Crystal  Symmetry  Case  Functional  Result  observed
MgZnSn  F-43m  -  PBEsol  lowest optical phonon at the zone centre (negative if imaginary) 156.3 cm⁻¹; mean linear thermal expansion coefficient at 300 K 19.32 10⁻⁶/K; mean Grüneisen parameter at 300 K 1.726; heat capacity at constant pressure at 300 K 74.22 J/(mol K); entropy at 298.15 K 111.93 J/(mol K)  -
Pd2AgH2  I4/mmm  temperature: 300  self-consistent phonons (a learned potential corrected by PBEsol, on DFT's structure as the potential relaxed it when warm)  vibrational entropy at 300 K by SCPH in a potential corrected to PBEsol 128.0 J/(mol K); temperature from which it is stable by SCPH in a potential corrected to PBEsol 0.0 K  -
NaTlBi2  P4/mmm  -  PET-OMAD, quasi-harmonic to first order, at constant pressure (on a structure that the potential relaxed and DFT didn't)  heat capacity at constant pressure at 300 K by a learned potential 103.6 J/(mol K)  -
Ir3Rh  Pm-3m  -  PET-OMAD-S (machine-learned potential)  mean linear thermal expansion coefficient at 300 K 6.797 10⁻⁶/K; mean Grüneisen parameter at 300 K 2.640; heat capacity at constant pressure at 300 K 96.56 J/(mol K); entropy at 298.15 K 133.04 J/(mol K)  Ir0.75Rh0.25 (alloy, Fm-3m): linear thermal expansion coefficient = 7.63 10⁻⁶/K (295 to 403 K, push-rod dilatometry)
rock-salt PbSe  -  under 8 GPa pressure  PBEsol  heat capacity at constant pressure at 300 K 49.20 J/(mol K); entropy at 298.15 K 90.80 J/(mol K)  PbSe (Fm-3m) at ambient pressure: heat capacity = 50.2 J/(mol K) (298.15 K, evaluated compilation), standard entropy = 102.5 J/(mol K) (298.15 K, evaluated compilation)
antiperovskite Sc3InC  Pm-3m  -  PBEsol  lowest optical phonon at the zone centre (negative if imaginary) 140.6 cm⁻¹; mean linear thermal expansion coefficient at 300 K 7.959 10⁻⁶/K; mean Grüneisen parameter at 300 K 1.271; heat capacity at constant pressure at 300 K 110.25 J/(mol K); entropy at 298.15 K 131.00 J/(mol K)  -
hcp Ag  -  hcp (A3) input geometry  PET-OMAD-S (machine-learned potential)  lowest optical phonon at the zone centre (negative if imaginary) 75.72 cm⁻¹; mean linear thermal expansion coefficient at 300 K 12.45 10⁻⁶/K; thermal expansion coefficient across the c axis at 300 K 42.14 10⁻⁶/K; thermal expansion coefficient along the c axis at 300 K -46.94 10⁻⁶/K; mean Grüneisen parameter at 300 K 1.769; heat capacity at constant pressure at 300 K 24.77 J/(mol K)  Ag (Fm-3m): linear thermal expansion coefficient = 19.6 10⁻⁶/K (annealed), linear thermal expansion coefficient = 19 10⁻⁶/K (at STP), linear thermal expansion coefficient = 18.9 10⁻⁶/K (293 K); Ag (fcc, Fm-3m): Grüneisen parameter = 2.4 (298 K, from expansion, compressibility and heat capacity), heat capacity = 25.3 J/(mol K) (298 K)
zinc-blende CdSe  F-43m  -  LDA  mean linear thermal expansion coefficient at 300 K 3.100 10⁻⁶/K; mean Grüneisen parameter at 300 K 0.372; heat capacity at constant pressure at 300 K 48.02 J/(mol K); entropy at 298.15 K 84.38 J/(mol K)  CdSe (P63mc): linear thermal expansion coefficient = 3.8 10⁻⁶/K (300 K), heat capacity = 48.46 J/(mol K); CdSe (wurtzite (α), P63mc): standard entropy = 86.5 J/(mol K) (298.15 K)
Rb2NaAs  Cmcm  element: Na  PET-OMAD, harmonic (on a structure that the potential relaxed and DFT didn't)  ratio of the lowest phonon gap's upper edge to its lower (1 if there is no gap) by a learned potential 1.23; zero-point energy by a learned potential 16.0 meV per atom; vibrational entropy at 298 K by a learned potential 204.4 J/(mol K); harmonic heat capacity at 298 K by a learned potential 98.0 J/(mol K); mean frequency of Na's vibrations by a learned potential 143 cm⁻¹; root-mean-square displacement of Na along one axis at 298 K by a learned potential 0.195 Å  -
zircon-type YVO4  -  -  PBEsol  lowest optical phonon at the zone centre (negative if imaginary) 87.93 cm⁻¹; mean linear thermal expansion coefficient at 300 K 3.804 10⁻⁶/K; mean Grüneisen parameter at 300 K 0.662; heat capacity at constant pressure at 300 K 111.78 J/(mol K); entropy at 298.15 K 115.56 J/(mol K)  linear thermal expansion coefficient = 7.3 10⁻⁶/K, heat capacity = 104 J/(mol K) (single crystal, 300 K)
RhTe2  C2/m  -  PET-OMAD, quasi-harmonic to first order, at constant pressure (on a structure that the potential relaxed and DFT didn't)  heat capacity at constant pressure at 300 K by a learned potential 72.9 J/(mol K)  -
CaPd3V4O12  Im-3  -  PBEsol+DMFT at 600 K  magnetic ions' share of the states at the poorer edge of the gap by DMFT, taken as 0 if there is no gap or a wide band sets it 0.0 %; electronic heat capacity coefficient by DMFT 56 mJ/(mol K²)  -
YP  Fm-3m  -  PET-OMAD-S (machine-learned potential)  mean linear thermal expansion coefficient at 300 K 10.54 10⁻⁶/K; mean Grüneisen parameter at 300 K 1.691; heat capacity at constant pressure at 300 K 46.42 J/(mol K); entropy at 298.15 K 56.36 J/(mol K)  -
InScN2  P-4m2  -  PET-OMAD-S (machine-learned potential)  lowest optical phonon at the zone centre (negative if imaginary) 154.8 cm⁻¹; mean linear thermal expansion coefficient at 300 K 3.112 10⁻⁶/K; mean Grüneisen parameter at 300 K 0.591; heat capacity at constant pressure at 300 K 77.12 J/(mol K); entropy at 298.15 K 81.36 J/(mol K)  -
Li3LaSb2  P-3m1  -  r2SCAN, harmonic, at constant volume  harmonic heat capacity at 298 K by r2SCAN 136.8 J/(mol K)  -
TbFeN2  P4/mmm  -  PBEsol, harmonic  ratio of the lowest phonon gap's upper edge to its lower (1 if there is no gap) by PBEsol 1; zero-point energy by PBEsol 62.9 meV per atom; vibrational entropy at 298 K by PBEsol 84.4 J/(mol K)  -